DFT results

InTaO4 (indium orthotantalate) (F-43m) was studied in r2SCAN+D3(BJ)-ATM, where its volume equals 29.3 Å³/atom. As measured, InTaO4 (P2/c) has a volume of 11.98 Å³/atom (diffraction).

Within r2SCAN with HSE06 band edges, H at an interstitial site (H_i) in double perovskite Ba2CaTeO6 is found to have a transition level above valence band (+1/-1) of 3.95 eV and a transition level below conduction band (+1/-1) of 1.27 eV.

KScTi2O6 (Imm2) (on the lattice of KScHf2O6) was studied in HSE, where its mean distance to the nearest neighbour equals 1.973 Å and its mean distance from the Ti site to its 6 nearest neighbours equals 2.090 Å.

ScZrTa2N4 (P-3m1) was studied in r²SCAN, where its formation energy equals -1.68 eV/atom.

The (112) surface plane of BaAlGe3 (I4mm) was studied in GGA-PBEsol, where its surface energy equals 0.65 J/m2.

CoZn (P-6m2) was studied in r²SCAN, where its shear modulus equals 61 GPa and its Young's modulus equals 161 GPa.

Cs3Au3Tl (C2/m) was studied in r²SCAN, where its formation energy equals -0.30 eV/atom.

Within r2SCAN+rVV10, Rb3OsCl8 (P63mc) is found to have a field gradient Vzz (Rb) of -5.77 ×10²¹ V/m², a field gradient's asymmetry (Rb) of 0.06, a quadrupole coupling size (Rb) of 18.6 MHz and a highest NQR line (Rb) of 9.32 MHz.

the YTaO4(001)/rhombohedral Ga2O3(01-12) interface was studied in r2SCAN+rVV10, where its work of separation equals 2.24 J/m², its shortest distance across equals 1.93 Å and its interface dipole equals -0.0829 eV.

InGa3Al4N8 (P3m1) (+0.75% uniaxial strain along [0001]) was studied in r²SCAN, where its volume equals 11.4 Å³/atom.

Within r2SCAN+rVV10, a dilute Zr solute in Sb8Te9 (R-3m) (remark: it replaces Sb) is found to have a heat of solution at saturation of 0.89 eV and a change of volume of 0.7 Å³ per solute atom.

Fr2RbCmF6 (Fm-3m) was studied in r²SCAN, where its mean Bader basin volume (Fr) equals 43.8 Å³, its mean Bader basin volume (Rb) equals 24.2 Å³, its mean Bader basin volume (Cm) equals 17.4 Å³ and its mean Bader basin volume (F) equals 18.6 Å³.